First-principles data

crystal, symmetry, case, method, remark, result, experiment
TlScTe2, R-3m, at 300 K, r2SCAN+rVV10, -, frequency at which the normalised accumulated lattice thermal conductivity reaches 50% 27 cm⁻¹; frequency at which the normalised accumulated lattice thermal conductivity reaches 90% 180 cm⁻¹, -
LiCN (lithium cyanide), "Pmmn, no. 59", -, LDA, -, bulk modulus 40 GPa, -
CaNi2O5, "Pmmn, no. 59", -, HSE06, -, largest local moment 0.83 Bohr magnetons; magnetization 0.00 T; energy of the lowest non-ferromagnetic order relative to the ferromagnetic state -12 meV per magnetic atom, -
cubic SrSe (100)/cubic GaP (100) interface, -, -, r2SCAN+rVV10, -, ideal work of separation (W_sep) 0.58 J/m²; shortest nearest-neighbor distance across the interface 2.51 angstrom; interface dipole (ID) -1.27 eV, -
TaMoSi2C4, P3m1, "W substituting for Mo, 1 in 4", r2SCAN, -, lattice parameter along the a axis 3.147 angstrom; c-axis lattice parameter 11.03 angstrom; mean distance between the dopant and its 4 nearest neighbours 2.055 angstrom; lattice volume change on a per-atom basis -0.052 %, -
NaVP2Se6, C2, -, r2SCAN+rVV10, -, in-plane hole effective mass 2.9 m₀; valence-band density-of-states effective mass 2.7 m₀; N_V (300 K) 1.1e+20 cm⁻³; separation of the two highest valence bands in the VBM spin channel 0.19 eV; splitting between the highest spin-up and highest spin-down valence states 0.66 eV, -
Ag2BaGeF8, "P2/m, no. 10", -, r2SCAN, -, electron effective mass 0.55 m₀, -
ScAgSe2, "P-3m1, no. 164", V_Se, r2SCAN with HSE06 band edges, further charges may be stable, "zero-phonon energy for electron capture at a centre of charge +2 0.92 eV; lattice reorganization energy λ (e⁻ capture, initial q = +2) 0.58 eV; average phonon energy ⟨ħω⟩ for electron trapping at a defect of charge +2 8 meV; Huang–Rhys factor (lower bound) for electron capture in the +2 charge state 73.8; classical electron capture barrier ΔE_b (initial charge +2) 0.05 eV", -
Cu6Zr2Y, "P6/mmm, no. 191", -, r2SCAN, -, mean Bader effective charge Q_B of Y 1.53 e; mean Bader effective charge Q_B of Zr 1.46 e; mean Bader effective charge Q_B of Cu -0.74 e, -
RbAsF6 (rubidium hexafluoroarsenate), "R-3, no. 148", electron transport, r2SCAN + spin-orbit coupling, -, absolute Seebeck coefficient S(T = 600 K) at doping level N = 1e+18 cm⁻³ -568 uV/K; absolute Seebeck coefficient S(T = 600 K) at doping level N = 1e+19 cm⁻³ -371 uV/K; absolute Seebeck coefficient S(T = 600 K) at doping level N = 1e+20 cm⁻³ -184 uV/K; absolute Seebeck coefficient S(T = 600 K) at doping level N = 1e+21 cm⁻³ -54 uV/K, -
Tl2MnI5, P1, -, HSE06, -, maximum absolute local magnetic moment on Mn (atomic-sphere integration) 4.49 Bohr magnetons; maximum absolute local magnetic moment on I (atomic-sphere integration) 0.10 Bohr magnetons, -
Al5Co, "I4/mcm, no. 140", -, r2SCAN, -, ε_2 at 0.5 eV excluding the intraband (Drude) term 19; ε_2 at 0.75 eV excluding the intraband (Drude) term 36; ε_2 at 1 eV excluding the intraband (Drude) term 37; ε_2 at 1.25 eV excluding the intraband (Drude) term 38; ε_2 at 1.5 eV excluding the intraband (Drude) term 31; ε_2 at 2 eV excluding the intraband (Drude) term 31, -
BaSb2O6, P-31m, -, r2SCAN, -, atomic volume 15.8 A^3/atom, "volume 15.59 Å³/atom (294 K, diffraction)"
V4NiRu5, P4/mmm, -, r2SCAN, -, Ni local moment -0.48 Bohr magnetons, -
rhombohedral Sr3P2O8 (0001) covered by rhombohedral Bi (0001), -, -, r2SCAN+rVV10 with HSE06 band edges, this method failed a lab check: a barrier's change between two metals on one substrate, n-type SBH 5.78 eV; p-type SBH 1.75 eV, -
CdBeSe2, "Cm, no. 8", under 1.5 GPa, r2SCAN, -, static dielectric constant 9.3, -